Formula, Symmetry, Case, measured, Method, Remark, Result
ScNb2B6, P6/mmm, -, -, hybrid DFT (HSE06), -, lowest optical phonon at the zone centre (negative if imaginary) 239.6 cm⁻¹
NaSi2N3, Cmc21, -, -, DFT (r2SCAN), -, magnetic moment 0.00 μB per atom
KAgSbCl6, "C2, #5", -, -, DFT (LDA), doubtful: it relaxed to a cell whose proportions differ from the given one's by over 8%, volume 27.4 Å³ per atom
Na3PTe4, "I-43m, #217", -, -, r2SCAN+rVV10, -, volume 29.8 Å³ per atom
ordered Ta0.75Nb0.25, "P4/mmm, #123", "neutral missing tantalum atom (next to 8 Ta), tantalum-rich, 32 atoms/cell", -, PET-OMat-S (machine-learned potential), -, formation energy 2.75 eV
Ba3Fe3N5, P-1, -, -, DFT (r2SCAN), -, mean Bader basin volume (Ba) 25.2 Å³; mean Bader basin volume (Fe) 11.1 Å³; mean Bader basin volume (N) 15.5 Å³
HfZrCSb, "P63mc, #186", -, -, DFT (r2SCAN), -, states at Fermi level with spin-orbit coupling 0.46 per eV per atom
amorphous InGaZnO4, -, "nickel dopant on an indium site, site-averaged", -, hybrid DFT (HSE06), this method missed its lab check; a learned potential made the glass; often inside a band, vertical level above valence band (charge 0 to -1) 2.71 eV; vertical level below conduction band (charge 0 to -1) -0.02 eV
FeNi3Pd6, P21/m, -, -, DFT (r2SCAN), -, nearest neighbours (Ni–Pd) 2.56 Å; nearest neighbours (Fe–Pd) 2.63 Å
Pb2Zn3S2Se3, "R3m, #160", -, -, PET-OMAD-S (machine-learned potential), -, volume 25.9 Å³ per atom
La2ScSn2, "Immm, #71", -, -, DFT (r2SCAN), -, largest spin moment within a sphere 0.35 μB
BaCaSi, P4/nmm, -, -, HSE06 with spin–orbit coupling, -, undoped Seebeck coefficient (300 K) -552 μV/K; undoped Seebeck coefficient (600 K) -282 μV/K; undoped Seebeck coefficient (900 K) -192 μV/K
YIr2/Ge(100), -, -, -, r2SCAN with HSE06 band edges, this method failed its lab check, electron barrier 0.30 eV; hole barrier 0.35 eV
Cd2GeSiP4, "I-4, #82", "missing germanium atom, at the defect's most favorable μ limit", -, r2SCAN with HSE06 band edges, -, formation energy with Fermi level in mid gap 2.25 eV
ordered NbAs0.125P0.875, "Cmm2, #35", at p = 3 GPa, -, SevenNet-0 (machine-learned potential), -, lowest optical phonon at the zone centre (negative if imaginary) 69.82 cm⁻¹
2H-tungsten diselenide, -, niobium dopant on a tungsten site neighboring a missing selenium atom, -, DFT (r2SCAN), -, binding energy (positive if they attract) (Nb_W(-1) + v_Se(0) → Nb_W–v_Se(-1)) 0.07 eV
NaTlB2Cl8, "R-3, #148", -, -, r2SCAN+rVV10, -, field gradient Vzz (Na) -0.131 ×10²¹ V/m²; field gradient's asymmetry (Na) 0.00; quadrupole coupling size (Na) 0.330 MHz; highest NQR line (Na) 0.165 MHz; field gradient Vzz (Tl) -1.42 ×10²¹ V/m²; field gradient's asymmetry (Tl) 0.00
magnesium gallium selenide (MgGa2Se4), "Cmcm, #63", -, -, DFT (PBEsol), -, lowest optical phonon at the zone centre (negative if imaginary) -85.46 cm⁻¹
chromium nitride (CrN), "I4/m, #87", -, "CrN (Fm-3m): Young's modulus 400 GPa (298 K), Poisson's ratio 0.22 (film); CrN (NaCl type, Fm-3m): density 6.1 g/cm³ (X-ray density, X-ray powder diffraction); CrN (Pnma): bulk modulus 243 GPa (zero-pressure modulus from compression)", DFT (r2SCAN), -, shear modulus 33.4 GPa; Young's modulus 88.9 GPa; Poisson ratio 0.33; density 4.60 g/cm³; hydrostatic bulk modulus 86.2 GPa; universal anisotropy index 3.1
YPdTl, "P-62m, #189", -, -, DFT (r2SCAN), -, bulk modulus 92 GPa
CsPtUO6, "Imma, #74", -, -, DFT (r2SCAN), -, reflectance (450 nm) 26 %; reflectance (550 nm) 21 %; reflectance (633 nm) 18 %; reflectance (650 nm) 17 %
Ba3SiO, Imma, -, -, r2SCAN with spin–orbit coupling, "The undoped crystal's own electrons and holes change the coefficient by 10 μV/K or more up to 10¹⁸ per cm³ at 300 K, up to 10¹⁹ at 600 K and up to 10²⁰ at 900 K, and the second set's often at heavier doping and lower temperature too. Those values hang on the gap, and on giving electrons and holes the same relaxation time. r2SCAN usually makes a gap too narrow. HSE06 gives these bands a gap of 0.34 eV", "undoped Seebeck coefficient (c, 300 K) 279 μV/K; undoped Seebeck coefficient (c, 600 K) 116 μV/K; undoped Seebeck coefficient (c, 900 K) 60 μV/K"
La3FeSiS7, "P63, #173", "(11-20) surface, terminated by half a layer of Fe2Si2S2, with 2 S beneath, from the bulk band edges", -, DFT (r2SCAN), -, surface ionization energy 4.17 eV
MgBeO2, "Pna21, #33", missing magnesium atom, -, r2SCAN with HSE06 band edges, -, unpaired electrons (charge -1) 1; unpaired electrons (charge -2) 0.00